First-principles data

Crystal  Symmetry  System  Theory  Average linear CTE at 300 K [ppm/K]  Grüneisen γ(300 K)  Heat capacity at constant pressure (300 K) [J/(mol K)]  Entropy S at T = 298.15 K [J/(mol K)]  experimental value
body-centered cubic Mo  -  at 2.5 GPa  GGA-PBEsol  4.636  1.575  23.71  28.32  Mo (Im-3m) at ambient pressure: linear thermal expansion coefficient 5 10⁻⁶/K (polycrystal, 298 to 373 K, dilatometry), Grüneisen parameter 1.63 (298 K, heat capacity taken from Debye model, expansion and bulk modulus), heat capacity 24.5 J/(mol K) (273 to 373 K, mean over range); Mo (cubic, Im-3m) at ambient pressure: standard entropy 29 J/(mol K) (298 K)
ordered Zn0.75Cd0.25Te  P-43m  -  GGA-PBEsol  7.473  0.791  48.52  85.26  -
rock-salt ZnO  Fm-3m  at 12 GPa  PET-OMAD-S (machine-learned potential)  7.330  1.383  42.26  43.86  ZnO (Fm-3m): linear thermal expansion coefficient 15.9 10⁻⁶/K (nanostructure, 298 K, X-ray powder diffraction); ZnO (P63mc) at ambient pressure: Grüneisen parameter 0.81, standard entropy 43.64 J/(mol K) (single crystal, 298.15 K, calorimetry); ZnO (hexagonal, P63mc) at ambient pressure: heat capacity 40.2 J/(mol K) (single crystal)
zinc-blende CdSe  F-43m  -  GGA-PBEsol  3.823  0.426  48.18  86.06  CdSe (P63mc): linear thermal expansion coefficient 3.8 10⁻⁶/K (300 K); CdSe (hexagonal, P63mc): standard entropy 83.3 J/(mol K) (298 K); CdSe (wurtzite (α), P63mc): heat capacity 49.43 J/(mol K) (298.15 K)